Computed values

| Crystal | Space group | Case | lab value | Functional | Remark | Mean atomic volume [Å³ per atom] |
|---|---|---|---|---|---|---|
| In2Ir | C2/m | - | - | MACE-MPA-0 (machine-learned potential) | - | 20.8 |
| C12H10CuN4O11 | P-1 | - | - | r2SCAN+rVV10 | - | 10.1 |
| Ge3SeTe2 | I4/mmm | - | - | GGA-PBEsol | - | 24.4 |
| C2H6CsF2Ga | C2/c | - | - | r2SCAN+rVV10 | - | 13.0 |
| CrCuS2 | R3m | - | volume 16.35 Å³/atom (diffraction) | r²SCAN | - | 16.3 |
| CrCoLi2O4 | P2/m | - | - | r2SCAN+U | - | 8.4 |
| UCe6S12 | R-3 | - | - | r2SCAN+rVV10 | - | 26.2 |
| Ba2Ir3O9 | I23 | - | - | r²SCAN | - | 15.1 |
| Cu3Gd11CeSrO24 | P1 | - | - | HSE | - | 13.9 |
| Nb2PdS4Se2 | C2/m | - | - | rVV10 | - | 20.9 |
| MnTeS2 | R-3m | -1% equibiaxial strain in (0001) | - | r²SCAN | doubtful | 21.7 |
| Cs(H2SeO3)(HSeO3) | P1 | - | - | r2SCAN+rVV10 | - | 13.6 |
| B2NP | P-4m2 | - | - | MS2 | - | 8.6 |
| Hf2ZrGa3Al6 | Fmmm | - | - | GGA-PBEsol | - | 17.0 |
| Al4Au4Ba | P4_2/nmc | - | - | r²SCAN | - | 20.4 |
| Al2Pd8Ge | Immm | - | - | r²SCAN | - | 14.9 |
| WV3Nb2 | R-3m | - | - | r²SCAN | - | 15.7 |
| Zr2TeSe3Cl4 | Cm | - | - | r2SCAN+D3(BJ) | - | 26.0 |
| Pd3Rh2 | R-3m | under an applied pressure of 4 GPa | - | GGA-PBEsol | - | 13.9 |
| AuAg6 | R-3m | at 5 GPa | - | OFR2 | - | 16.3 |
| ZnSr2O3 | P-3m1 | - | - | DFT-LDA | - | 13.7 |
| K2Y2S3 | R-3m | - | - | rev-vdW-DF2 | - | 28.3 |